First-principles data

1. AuGeP (C2): hybrid DFT (HSE06) theoretical energy band gap 0.64 eV
2. ZnSiAsP (Cc, no. 9), point defect O_P: r2SCAN with HSE06 band edges luminescence band width at room temperature for capture of a hole by the defect with charge -1 0.39 eV
3. Y4HfCo5 (P4/mmm, no. 123): DFT (r2SCAN) worst-axis ρ0λ 57.2 ×10⁻¹⁶ Ω m²
4. BT4 (BaTi4O9) (Pmmn, no. 59): r2SCAN+rVV10 volume 12.3 A^3/atom
5. cadmium diphosphate (Cd2P2O7) (P-1, no. 2), conduction-band electrons: r2SCAN with spin–orbit coupling largest ratio of power factor to scattering time at room temperature 2.7 ×10¹⁰ W/(m K² s), largest ratio of power factor to scattering time at 600 K 7.6 ×10¹⁰ W/(m K² s), largest ratio of power factor to scattering time at 900 K 14 ×10¹⁰ W/(m K² s)
6. SrCu2O2 (I4_1/amd, no. 141), geometry optimized with r2SCAN: B3LYP theoretical energy band gap 3.69 eV; vs measured: optical gap = 3.34 eV (at an unstated temperature, by spectroscopic ellipsometry, on a polycrystal)
7. Li3Mn3Ti2O10 (P-1): r2SCAN+U CBM effective mass 14.00 m0
8. BaSiH6 (R-3m): hybrid DFT (HSE06) theoretical energy band gap 3.02 eV
9. Co5Ni2Al7 (P-1, no. 2), neutral point defect V_Ni, calculated in a cell of 28 atoms: DFT (r2SCAN) (remark: doubtful) largest atomic shift in the host crystal 0.095 angstrom
10. HfTiNi2Cu2Al2 (P-4m2, no. 115): DFT (r2SCAN) density of electronic states at εF 0.44 per eV per atom
11. rock-salt titanium(III) nitride, +2.4% equibiaxial strain in (111), other strain components zero: DFT-PBEsol phonon-induced electrical resistivity parallel to the basal plane at room temperature 18.68 uOhm cm, c-axis electron-phonon resistivity at room temperature 17.63 uOhm cm, electron-phonon coupling constant λ 0.769, mean free path le of conduction electrons at room temperature 3.463 nm; vs measured: unstrained TiN (fcc, Fm-3m): resistivity = 21.7 μΩ cm (293 K); unstrained TiN (rock-salt, Fm-3m): resistivity = 25 μΩ cm
12. Mg2ZrIn3 (Cmmm): DFT (r2SCAN) theoretical energy band gap 0.00 eV
13. MnFe2Al3 (Cmmm, no. 65), under 8 GPa pressure: PBEsol+SOC density of states within about 0.2 eV of the Fermi energy 0.915 states/eV per atom, largest local spin magnetic moment μ_spin 2.141 μ_B, maximum absolute site-resolved orbital moment m_orb 0.033 μ_B
14. PtSi (100) on a TbTe (100) substrate, lattice match 2: r2SCAN+rVV10 ideal work of separation (W_sep) 2.07 J/m2, minimum distance across the interface d_min 2.68 angstrom, contact potential difference Φ(film) − Φ(substrate) 1.82 eV
15. calcium magnesium disilicate (CaMgSi2O6) (C2/c, no. 15), point defect Al_Mg: r2SCAN with HSE06 band edges ε(+1/−1) − Ev 5.41 eV, Ec − ε(+1/−1) 1.10 eV
16. Ni3Mn2W(PO4)6 (P1, no. 1): r2SCAN+U principal component of the electric field gradient at the tungsten site -10.1 ×10²¹ V/m², η of the EFG at W 0.87
17. TaAgAl (P2_1/m, no. 11): DFT (r2SCAN) worst-axis ρ0λ 17.3 ×10⁻¹⁶ Ω m²
18. majindeite (Mg2Mo3O8): r2SCAN+U shifted to the HSE06 gap direct absorption edge (α = 1 μm⁻¹) 2.98 eV, theoretical absorption onset energy minus bandgap 0.00 eV, direct absorption edge (α = 10 μm⁻¹) 3.03 eV, direct-transition absorption coefficient α(589 nm) 0.00 per μm, ideal solar cell efficiency for a 0.5 μm thick absorber with direct absorption only 4.8 %
19. TiTaB2 (Amm2, no. 38): DFT-PBEsol formation energy from the elements -0.91 eV per atom
20. VAu7 (Fm-3m): DFT (LDA) volume 16.3 A^3/atom
21. Mg2AgAu4Sn (R-3m, no. 166): DFT (r2SCAN) optical reflectivity R at 450 nm 78 %, optical reflectivity R at 550 nm 78 %, optical reflectivity R at 633 nm 76 %, optical reflectivity R at 650 nm 76 %
22. RbNaZn2P2 (P-3m1, no. 164): DFT (r2SCAN) theoretical energy band gap 1.31 eV
23. FePt4Au (P4/mmm, no. 123): r2SCAN with spin–orbit coupling magnetic anisotropy constant K 2.83 MJ/m³, magnetocrystalline energy 1.6 meV per magnetic atom, magnetocrystalline anisotropy field μ₀H_A 13 T, magnetic hardness parameter κ 3.55, theoretical maximum energy product 56 kJ/m³, spin magnetisation 0.53 T
24. PdTiO4 (Cmmm): DFT (r2SCAN) bulk/shear modulus ratio 2.76, vl 7.80 km/s, transverse speed of sound 3.86 km/s, average speed of sound 4.33 km/s, Debye temperature θD 588 K, minimum lattice thermal conductivity κ_min 1.8 W/(m K)
25. Zr2Nb2Rh (I4/mmm): DFT (r2SCAN) principal component of the electric field gradient at the zirconium site -1.21 ×10²¹ V/m², η of the EFG at Zr 0.00, absolute value of eQV_zz/h at the zirconium nucleus 5.13 MHz, highest Zr NQR frequency 1.54 MHz, principal component of the electric field gradient at the niobium site 6.92 ×10²¹ V/m², η of the EFG at Nb 0.00
26. Ag2GaSnSe4 (I-4, no. 82): r2SCAN+rVV10 unscreened plasma frequency 1.59 eV, RMS Fermi velocity 2.17 ×10⁵ m/s, ρλ 46.7 ×10⁻¹⁶ Ω m², minimum plasma energy ħω_p 1.15 eV, largest principal plasma frequency 1.77 eV, product of resistivity and electron mean free path along the most favourable axis 38.8 ×10⁻¹⁶ Ω m²
27. zircon-type holmium(III) arsenate, point defect Mo_As: hybrid DFT (HSE06) (remark: 4f levels left out) ε(+1/0) − Ev 4.12 eV, Ec − ε(+1/0) 1.95 eV
28. BiRhS (P2_13, no. 198), conduction-band electrons: r2SCAN with spin–orbit coupling (remark: The undoped crystal's own electrons and holes change the coefficient by 10 μV/K or more up to 10¹⁹ per cm³ at 600 K and up to 10²⁰ at 900 K, and the second set's often at heavier doping and lower temperature too. Those values, of which some even have their sign reversed, hang on the gap, and on giving electrons and holes the same relaxation time. r2SCAN usually makes a gap too narrow. HSE06 gives these bands a gap of 0.74 eV) Seebeck coefficient at 900 K and a carrier concentration of 1e+18 cm⁻³ 99 μV/K, Seebeck coefficient at 900 K and a carrier concentration of 1e+19 cm⁻³ 44 μV/K, Seebeck coefficient at 900 K and a carrier concentration of 1e+20 cm⁻³ -282 μV/K, Seebeck coefficient at 900 K and a carrier concentration of 1e+21 cm⁻³ -202 μV/K
29. RbCdNpTe3 (P2_1/m, no. 11): r2SCAN+rVV10 mean Rb Bader volume 29.7 Å3, mean Cd Bader volume 22.4 Å3, mean Np Bader volume 23.9 Å3, mean Te Bader volume 48.2 Å3
30. Sc17RuMo2SbO36(0 0 1) surface (P1, no. 1): DFT (r2SCAN) surface energy γ 0.85 J/m2
31. CeCo4B4-type YRh4B4, one boron and one rhodium atom with their lattice sites swapped, charge: 0: DFT (r2SCAN) total energy change on exchanging the positions of two nearby atoms 2.15 eV
32. HfTaGaC (P-3m1, no. 164), +0.5% (11-20) biaxial strain: DFT-PBEsol (remark: without LO-TO splitting) ω_max(Γ) 664 cm-1